scandium aluminate (ScAlO3) [Pm-3m] by DFT (r2SCAN) → volume 9.4 Å³/atom; vs experiment: ScAlO3 (Pnma): volume 9.30 Å³/atom (diffraction)
Ag2CdSiS4 [I-42m], temp. 300 K by DFT (r2SCAN) → median free path (heat carriers) 9.4 nm, median speed (heat carriers) 1.4 km/s, median lifetime (heat carriers) 6.3 ps
aluminum arsenide (AlAs7) [P213] by hybrid DFT (HSE06) → calculated band gap 0.73 eV
melt-quenched amorphous germanium-antimony-tellurium (27.3 at.% Ge, 18.2 at.% Sb and 54.5 at.% Te) by r2SCAN+rVV10 (remark: a learned potential made the glass; this method failed its lab check; its conductivities tend to be low) → Allen-Feldman thermal conductivity (600 K) 0.157 W/(m K)